When Cs2CdTe2 (Ibam) is calculated with r2SCAN, the mean atomic volume is 46.5 Å^3/atom.
We ran r2SCAN on Sc2Au6In (C2/m) and found that its imaginary part of the interband dielectric function at 3 eV is 13 and its imaginary part of the interband dielectric function at 5 eV is 9.8.
When rutile manganese(II) fluoride (P4_2/mnm) is calculated with rev-vdW-DF2 (remark: in its own antiferromagnetic order), the total magnetic moment per atom is 0.00 μB/atom.
We ran PET-MAD-S 1.6 (machine-learned potential) on Zn2BN2Cl (C2/c) and found that its mean atomic volume is 13.9 Å^3/atom.
When perovskite strontium hafnium sulfide (Pnma) is calculated with r2SCAN, the magnitude of the Hf quadrupole coupling constant is 343 MHz and the highest Hf NQR frequency is 72.1 MHz.
We ran HSE06 on the C(i)–Te(Si) pair in silicon-I (remark: the host may rearrange around Te_Si–C_i(0); shallow levels aren't counted) and found that its most negative thermodynamically stable charge state is 0 e.
When Tl3HfF7 (R3m) is calculated with r2SCAN, the energy above the convex hull is 2 meV atom⁻¹, the cohesive energy of the solid is 4.64 eV/atom, the theoretical density is 7.42 g/cm³ and the energy of formation including the spin-orbit interaction is -2.883 eV/atom.
When MnNbS4 (P2/m) is calculated with r²SCAN+rVV10, the second-order elastic constant C44 is 6.8 GPa, the second-order elastic constant C55 is 5.3 GPa, the second-order elastic constant C66 is 41.4 GPa, the second-order elastic constant C15 is 1.7 GPa, the second-order elastic constant C25 is 0.3 GPa and the second-order elastic constant C35 is 0.2 GPa.
When Nb2RhGa3 (P63/mmc) is calculated with r2SCAN, the orbital-resolved DOS at E_F for Nb 4d (eV⁻¹ per Nb atom) is 0.80, the orbital-resolved DOS at E_F for Rh 4d (eV⁻¹ per Rh atom) is 0.65, the orbital-resolved DOS at E_F for Ga 4s (eV⁻¹ per Ga atom) is 0.009 and the orbital-resolved DOS at E_F for Ga 4p (eV⁻¹ per Ga atom) is 0.16.
We ran r²SCAN+rVV10 shifted to the HSE06 gap on C15H15BF4N2 (P2_1) and found that its static refractive index n(0) is 1.80, its high-frequency relative permittivity is 3.23, its optical constant n at 589 nm is 1.87, its double refraction at long wavelengths is 0.256, its birefringence at 589 nm is 0.310 and its Abbe number V_d is 13.
We ran r2SCAN on YBiCu2O2Se2 (P4mm) and found that its effective mass of electrons is 0.23 m_0.
We ran HSE06 + spin-orbit coupling on CdTe0.25Se0.75/AlSb on a (110) CdTe0.25Se0.75 substrate and found that its valence band offset ΔE_v (positive if lower in AlSb) is -0.887 eV, its calculated E_g(CdTe0.25Se0.75) is 1.184 eV and its calculated E_g(AlSb) is 1.505 eV.
We ran r²SCAN+rVV10 on Zr2InN (0001) (P6_3/mmc) on an Al4SiC4 (10-10) (P6_3mc) substrate and found that its minimum interfacial distance is 2.38 Å and its potential step due to the interface dipole is 1.28 eV.
When InGaS3 (Cmc21) is calculated with r²SCAN+rVV10, the formation enthalpy is -0.80 eV/atom.
When SrNb3Se6 (P6_3/mcm) is calculated with r²SCAN+rVV10, the imaginary part of the interband dielectric function at 3 eV is 8.8 and the imaginary part of the interband dielectric function at 5 eV is 10.
When In3Al2NP4 (Imm2) is calculated with GFN1-xTB (tight binding), the mean atomic volume is 22.1 Å^3/atom.
When K2CuBr2Cl2 (Fmmm) is calculated with r²SCAN+rVV10, the effective mass of electrons is 3.60 m_0.
When 1L-WSe2 with an a-P2O5 overlayer is calculated with r²SCAN with hybrid band edges (remark: a learned potential made the glass; this method failed its lab check), the conduction band offset (P2O5 relative to WSe2) is 1.637 eV and the valence band offset (barrier for holes) is 5.508 eV.
When InSe (0001) (R3m) on a CuInSe2 (101) (I-42d) substrate is calculated with r²SCAN+rVV10, the work of separation (WoS) is 0.189 J m⁻², the minimum interfacial distance is 3.43 Å and the potential step due to the interface dipole is 0.00249 eV.
We ran r2SCAN on Ge2ZrSnO6 (Pm) and found that its orientationally averaged effective hole mass (harmonic average) is 1.923 m_0.
We ran r2SCAN on Ca2IrPd3Si4 (P-4m2) and found that its G is 51.3 GPa, its Young's modulus (Y) is 135 GPa, its Poisson's ratio ν is 0.32, its theoretical density is 6.83 g/cm³, its incompressibility K is 124 GPa and its universal anisotropy index A^U is 0.24.
When RuIrZnGe (F-43m) is calculated with r2SCAN, the first-neighbor distance r(Ir–Zn) is 2.60 Å, the first-neighbor distance r(Ru–Ge) is 2.60 Å and the first-neighbor distance r(Ru–Zn) is 2.60 Å.
When zinc-blende indium bismuthide is calculated with r²SCAN+rVV10, the Pugh's ratio B/G is 2.34, the longitudinal wave speed c_L is 2.91 km/s, the sound velocity v_T (shear mode) is 1.52 km/s, the average speed of sound is 1.70 km/s, the Debye temperature θ_D is 151 K and the κ_ph,min is 0.29 W/m-K. As measured, InBi (P4/nmm) has a Debye temperature of 120 K (single crystal, calorimetric, adiabatic heat-pulse calorimetry).
We ran r2SCAN on SrCa5Au6 (Cmmm) (remark: metallic, and in good metals electrons carry most of the heat) and found that its Pugh's ratio B/G is 2.51, its longitudinal wave speed c_L is 3.11 km/s, its sound velocity v_T (shear mode) is 1.59 km/s, its average speed of sound is 1.78 km/s, its Debye temperature θ_D is 183 K and its κ_ph,min is 0.42 W/m-K.
When interstitial Ag in orthorhombic LaYO3 (Pnma) is calculated with r²SCAN, against HSE06's band edges, the defect donor level below the conduction band edge is 2.23 eV, the acceptor ionisation energy (E_A − E_V) is 4.08 eV and the distance of the deepest charge transition level from the closer band edge is 2.23 eV.
We ran r2SCAN on V3Tc on amorphous ZrO2 (remark: a learned potential made the glass; this method failed a lab check: effective work function on HfO₂) and found that its effective gate work function φ_m,eff is 4.019 eV.
When Zn2P2S7 (C2) (at 300 K) is calculated with r2SCAN, the phonon frequency at which cumulative κ_lat reaches 50% of the total is 39 cm-1 and the phonon frequency at which cumulative κ_lat reaches 90% of the total is 66 cm-1.
When the point defect Cl(S) in SrS3 (strontium trisulfide) (P-42_1m) (4e (0.18, 0.68, 0.47), under optimal growth conditions for forming this defect) is calculated with r²SCAN with HSE06 band edges, the charge-state +1 formation energy (E_F at the VB maximum) is 0.57 eV, the charge-state 0 formation energy (E_F at the VB maximum) is 1.17 eV and the charge-state -1 formation energy (E_F at the VB maximum) is 2.48 eV.
We ran r²SCAN+U on Na2CoGeO4 (Pmn2_1) and found that its average vibrational frequency of the sodium atoms is 219 cm-1, its average vibrational frequency of the cobalt atoms is 202 cm-1, its average vibrational frequency of the germanium atoms is 292 cm-1 and its average vibrational frequency of the oxygen atoms is 447 cm-1.
When SrNiCuGe2 (I-4m2) is calculated with r2SCAN (remark: metallic, and in good metals electrons carry most of the heat), the Pugh's ratio B/G is 2.00, the longitudinal wave speed c_L is 4.54 km/s, the sound velocity v_T (shear mode) is 2.49 km/s, the average speed of sound is 2.77 km/s, the Debye temperature θ_D is 315 K and the κ_ph,min is 0.77 W/m-K.
We ran r2SCAN on ε-silver vanadium oxide and found that its second-order elastic constant C44 is 51.5 GPa, its second-order elastic constant C55 is 21.2 GPa, its second-order elastic constant C66 is 24.4 GPa, its second-order elastic constant C15 is -8.5 GPa, its second-order elastic constant C25 is -8.9 GPa and its second-order elastic constant C35 is 1.3 GPa.
We ran r²SCAN+rVV10 on C6H5FN2O4 (Pc) and found that its mean atomic volume is 10.7 Å^3/atom. When it is measured, the volume is 10.93 Å³/atom (298 K, diffraction).